Simulation summary

Crystal  Symmetry  Functional  Remark  Result  expt.
BiCr2SbO8  Cmmm, No. 65  DFT-HSE06  -  calculated least direct gap 1.90 eV; calculated band gap with spin-orbit coupling 1.93 eV  -
BaCoV2O8  P-3  DFT-HSE06  -  calculated least direct gap 2.78 eV  -
LiYI4  C2/m, No. 12  r2SCAN+rVV10  -  calculated least direct gap 2.49 eV; calculated band gap with spin-orbit coupling 2.19 eV  -
MnP4O11  P21/c  r2SCAN+U  -  calculated least direct gap 4.23 eV  -
Dy4O4(BO3)Cl  P21/c, No. 14  DFT-HSE06  4f levels left out  calculated least direct gap 6.44 eV  -
Sr5VN5  Pbcm, No. 57  DFT-HSE06  -  calculated least direct gap 2.35 eV; calculated band gap with spin-orbit coupling 2.33 eV  -
SbPoBr  P3m1, No. 156  DFT-HSE06  -  calculated least direct gap 0.65 eV; calculated band gap with spin-orbit coupling 0.00 eV  -
Sr2AlTaO6 (strontium aluminum tantalate)  P4/mmm, No. 123  DFT-HSE06  -  calculated least direct gap 3.06 eV; calculated band gap with spin-orbit coupling 2.44 eV; calculated least direct gap with spin-orbit coupling 3.03 eV  -
C13H12Br2N2Zn  P-1  DFT-HSE06  -  calculated least direct gap 2.55 eV; calculated band gap with spin-orbit coupling 2.50 eV  -
SeF  P1, No. 1  DFT-HSE06  -  calculated least direct gap 2.26 eV; calculated band gap with spin-orbit coupling 1.84 eV  -
Hg3Te2S  Cmc21, No. 36  GW (G₀W₀@HSE06)  -  calculated least direct gap 0.13 eV; quasiparticle weight at valence top 0.74; quasiparticle weight at conduction bottom 0.76  -
Tl3MnSc3S8  R-3m, No. 166  DFT-HSE06  -  calculated least direct gap 0.49 eV  -
Rb2BaH4  I-42d, No. 122  DFT-r2SCAN  -  calculated least direct gap 3.33 eV  -
Li3MnPtO6  C2  DFT-HSE06  -  calculated least direct gap 0.74 eV  -
TlMgF3  Pm-3m  DFT-HSE06  -  calculated least direct gap 5.35 eV  -
MgGeN2  I-42d  DFT-HSE06  -  calculated least direct gap 3.96 eV; calculated band gap with spin-orbit coupling 3.96 eV  MgGeN2 (Pna21): band gap 4.28 eV (film, optical transmittance)
LiTl2CuS2  Ibam, No. 72  DFT-HSE06  -  calculated least direct gap 1.39 eV; calculated band gap with spin-orbit coupling 0.85 eV; calculated least direct gap with spin-orbit coupling 1.30 eV  -
Cs2SnW3O12  C2, No. 5  DFT-HSE06  -  calculated least direct gap 4.46 eV; calculated band gap with spin-orbit coupling 4.34 eV; calculated least direct gap with spin-orbit coupling 4.37 eV  -
CsKZnH4  Cmcm, No. 63  DFT-HSE06  -  calculated least direct gap 4.47 eV; calculated band gap with spin-orbit coupling 4.47 eV  -
Ba2GeAs2  P21/c  r2SCAN+rVV10  -  calculated least direct gap 0.91 eV  -
Rb2PbS2  P21/c, No. 14  DFT-HSE06  -  calculated least direct gap 2.23 eV; calculated band gap with spin-orbit coupling 2.08 eV; calculated least direct gap with spin-orbit coupling 2.08 eV  -
TeF4  C2/c  DFT-HSE06  -  calculated least direct gap 5.53 eV; calculated band gap with spin-orbit coupling 5.50 eV; calculated least direct gap with spin-orbit coupling 5.50 eV  -
RaSr3F8  Pm-3m, No. 221  DFT-HSE06  -  calculated least direct gap 8.54 eV; calculated band gap with spin-orbit coupling 7.89 eV; calculated least direct gap with spin-orbit coupling 8.27 eV  -
CsKPb2Cl6  R3, No. 146  DFT-HSE06  -  calculated least direct gap 3.60 eV; calculated band gap with spin-orbit coupling 2.39 eV; calculated least direct gap with spin-orbit coupling 2.41 eV  -